Computed values

Formula, Space group, Case, measured, Functional, Remark, Result
Ni2CuAgO4, "P-6m2, No. 187", -, -, r2SCAN, -, minimum optical phonon frequency ω_min at the Γ point (imaginary modes negative) 46.51 cm-1
holmium tritelluride (HoTe3), "Cmcm, No. 63", electrons, -, r²SCAN + SOC, "The undoped crystal's own electrons and holes change the coefficient by 10 μV/K or more up to 10²¹ per cm³ at 300 K, up to 10²¹ at 600 K and up to 10²¹ at 900 K, and the second set's often at heavier doping and lower temperature too. Those values hang on the overlap, and on giving electrons and holes the same relaxation time. r2SCAN can close a real gap", Seebeck coefficient α for a doping density of 1e+18/cm³ at 900 K -9 μV K⁻¹; Seebeck coefficient α for a doping density of 1e+19/cm³ at 900 K -9 μV K⁻¹; Seebeck coefficient α for a doping density of 1e+20/cm³ at 900 K -8 μV K⁻¹; Seebeck coefficient α for a doping density of 1e+21/cm³ at 900 K -6 μV K⁻¹
Cr4W4Ta, "I4/mmm, No. 139", biaxially strained by +2% in the (001) plane, -, r2SCAN, doubtful, strain energy 17.82 meV per atom
BaIn2Si3O10, P21/m, -, -, r2SCAN, -, stiffness coefficient c11 199 GPa; stiffness coefficient c12 77.4 GPa; stiffness coefficient c13 94.4 GPa; stiffness coefficient c22 178 GPa; stiffness coefficient c23 76.4 GPa; stiffness coefficient c33 224 GPa
Zn4MoZr, "F-43m, No. 216", "Mn_Mo, 1 of 4 replaced", -, PBEsol, -, density of states within about 0.4 eV of the Fermi energy 0.584 states/eV per atom; spin polarization near EF -13.83 %; maximum site-projected spin moment 3.107 μB
AgPd3Sc2, "P4mm, No. 99", biaxially strained by -1% in the (001) plane, -, r2SCAN, -, volume 17.2 Å3/atom
Y2Se, "P-3m1, No. 164", -, -, r²SCAN+rVV10, -, average partial charge on yttrium by Bader partitioning 0.79 e; average partial charge on selenium by Bader partitioning -1.59 e
Hf3P4, P4/mmm, -, -, r²SCAN+rVV10, -, formation energy from the elements -1.20 eV atom⁻¹
Fe2SBr2, F222, -, -, r²SCAN+rVV10, -, total magnetic moment per atom 0.00 μB/atom
AlGa3O6, "P-1, No. 2", Ga_i, -, HSE06, further charges may be stable, (+2/+3) CTL above the VBM 3.63 eV; (+2/+3) CTL below the CBM 1.00 eV; (+1/+2) CTL above the VBM 3.64 eV; (+1/+2) CTL below the CBM 0.99 eV; (0/+1) CTL above the VBM 4.59 eV; (0/+1) CTL below the CBM 0.04 eV
Sr3(BO3)P, P63/mmc, -, volume 19.02 Å³/atom (diffraction), r²SCAN+rVV10, -, volume 18.9 Å3/atom
LaI2Br, "Cmcm, No. 63", -, -, r²SCAN+rVV10, -, electron effective mass along [010] 1.7 m_e; electron effective mass along a 1.9 m_e; me*[001] 2.2 m_e
MnSc2Si, "Amm2, No. 38", -, -, r2SCAN, -, Sc 3d projected DOS at the Fermi level (states/eV per Sc atom) 0.65; Mn 3d projected DOS at the Fermi level (states/eV per Mn atom) 0.55; Si 3p projected DOS at the Fermi level (states/eV per Si atom) 0.26
Bi2InCa3N, "Immm, No. 71", -, -, r²SCAN+rVV10, -, real part of the dielectric constant at a wavelength of 633 nm 13; imaginary part of the dielectric constant at a wavelength of 633 nm 6.3
AgYCa2S4, "P2/m, No. 10", -, -, r2SCAN, -, rms vibrational amplitude of Ag in the a direction at 298 K 0.233 Å; root-mean-square displacement of silver atoms along b at 298 K 0.259 Å; rms thermal displacement of Ag atoms parallel to c at 298 K 0.225 Å; rms vibrational amplitude of Ca in the a direction at 298 K 0.101 Å; root-mean-square displacement of calcium atoms along b at 298 K 0.093 Å; rms thermal displacement of Ca atoms parallel to c at 298 K 0.096 Å
Pt2NiAl, Cmmm, -, -, r2SCAN, -, unscreened plasma frequency 5.20 eV; Fermi velocity vF (rms) 4.99 ×10⁵ m/s; product of resistivity and mean free path 10.2 ×10⁻¹⁶ Ω m²; minimum plasma energy ħω_p 4.55 eV; maximum plasma energy ħω_p 6.11 eV; resistivity–mean free path product along the best axis 8.33 ×10⁻¹⁶ Ω m²
TcRaH9, "P6_3/mmc, No. 194", -, -, r2SCAN, -, distance to the convex hull 0.0 meV per atom; cohesive energy 2.89 eV atom⁻¹; ρ 4.55 g/cm³; formation enthalpy with spin-orbit coupling -0.280 eV atom⁻¹
Cd2PbO4, "Pbam, No. 55", -, -, r2SCAN, -, shear modulus 43 GPa; Young modulus 116 GPa
Be2MgS3, "Cc, No. 9", -, -, r2SCAN, -, vibrational Helmholtz energy A_vib at 50 K 63 meV per atom; vibrational Helmholtz energy A_vib at 100 K 62 meV per atom; vibrational Helmholtz energy A_vib at 200 K 54 meV per atom; vibrational Helmholtz energy A_vib at 298 K 39 meV per atom; vibrational Helmholtz energy A_vib at 600 K -45 meV per atom; vibrational Helmholtz energy A_vib at 1000 K -213 meV per atom
BiNaK2F6, "P2_1/c, No. 14", -, -, r2SCAN, -, conduction-band effective mass 1.60 m_e
SrMnAsF, P4/nmm, -, -, r2SCAN, -, distance to the convex hull 0.0 meV per atom; cohesive energy 4.42 eV atom⁻¹; ρ 5.06 g/cm³
SrZrO3, R3m, -, -, r2SCAN, -, r2SCAN-calculated ε_inf 4.18
dimolybdenum nitride (Mo2N), "P6_3/mmc, No. 194", -, -, r2SCAN, -, Mo 4d electron count per atom (filled states) 4.8; normalized first moment of the occupied Mo 4d projected density of states about EF -2.87 eV; N 2p electron count per atom (filled states) 4.0; normalized first moment of the occupied N 2p projected density of states about EF -5.69 eV
Na3GdMn3O15As3, "P6_3/m, No. 176", -, -, r²SCAN+U, -, total magnetic moment per atom 0.76 μB/atom
Mn2ZnMgO6, "R3, No. 146", at a temperature of 300 K, -, r²SCAN+U, -, wavenumber below which vibrational modes carry 50% of the heat current 69 cm-1; wavenumber below which vibrational modes carry 90% of the heat current 213 cm-1
C21H14N2O3, "P2_1, No. 4", -, -, r²SCAN+rVV10, -, average partial charge on carbon by Bader partitioning 0.23 e; average partial charge on hydrogen by Bader partitioning 0.08 e; average partial charge on oxygen by Bader partitioning -1.16 e; average partial charge on nitrogen by Bader partitioning -1.29 e
ScHfSb, I4/mmm, -, -, r2SCAN, -, average partial charge on scandium by Bader partitioning 1.44 e; average partial charge on hafnium by Bader partitioning 0.50 e; average partial charge on antimony by Bader partitioning -1.94 e
a-Hf20Zr7.9La6.5O65.6, -, -, -, r2SCAN, a learned potential made the glass, static dielectric constant 21.5
Cu2Ca3Si3, "Cmcm, No. 63", -, -, r2SCAN, -, absorption cross section per unit volume of a small sphere in water from 400 to 700 nm 21 μm²/μm³; absorption cross section per unit volume of a small sphere in water from 700 to 1350 nm 7.5 μm²/μm³
PtCoY2, "Amm2, No. 38", -, -, r2SCAN, -, antiferromagnetic transition temperature 388 K; mean-field ordering temperature 533 K; paramagnetic Curie–Weiss temperature 372 K; magnon bandwidth W 480 meV; maximum magnon velocity 54 km s⁻¹
Y2TbRb3S6, "C2/m, No. 12", -, -, r²SCAN+rVV10, 4f levels left out, distance to the convex hull 0.0 meV per atom; ρ 4.02 g/cm³
ScBiSe3, "Pnma, No. 62", -, -, DD-r²SCANH with spin-orbit coupling, -, DD-r²SCANH Eg(min. direct) − Eg(fundamental) 0.07 eV